Calculated properties

crystal & space group & functional & equilibrium volume at room temperature [Å3/atom] & mass density at room temperature [g/cc] & bulk modulus K$_0$ in the static approximation [GPa] & bulk modulus of elasticity at 0 K [GPa] & bulk modulus of elasticity at room temperature [GPa] & constant-pressure heat capacity at room temperature [J/(mol K)] & experiment \\
\hline
orthorhombic CaV$_2$O$_5$ & Pmmn & r2SCAN+U & 12.67 & 3.64 & 70 & 69 & 68 & 148.8 & - \\
hexagonal CoNb$_3$S$_6$ & P6$_3$22 & r2SCAN meta-GGA & 17.65 & 4.99 & 82 & 80 & 79 & 222 & density 5.14 g/cm³ (X-ray) \\
rhombohedral Ni$_3$TeO$_6$ (trinickel tellurate) & R3 & r2SCAN+U & 10.55 & 6.29 & 181 & 176 & 173 & 190 & volume 10.37 Å³/atom (292 K, diffraction) \\
ε-Ag3Sn & Pmmn & r2SCAN meta-GGA & 19.23 & 9.55 & 88 & 86 & 78 & 105.2 & volume 18.49 Å³/atom (diffraction), density 9.93 g/cm³ (Cu3Ti type (oP8)) \\
cubic Mg$_3$ZnSe$_4$ & P$\bar{4}$3m & r2SCAN+rVV10 & 25.30 & 3.73 & 54 & 54 & 53 & 185.6 & - \\
orthorhombic Y$_2$TiO$_5$ & - & r2SCAN meta-GGA & 13.53 & 4.69 & 147 & 143 & 141 & 155.2 & - \\
A15 Ta$_3$Sn & - & r2SCAN meta-GGA & 18.66 & 14.72 & 190 & 189 & 186 & 100.4 & volume 18.36 Å³/atom (diffraction) \\
tetragonal BaNb$_4$O$_6$ & P4/mmm & r2SCAN meta-GGA & 13.25 & 6.89 & 199 & 195 & 192 & 226 & - \\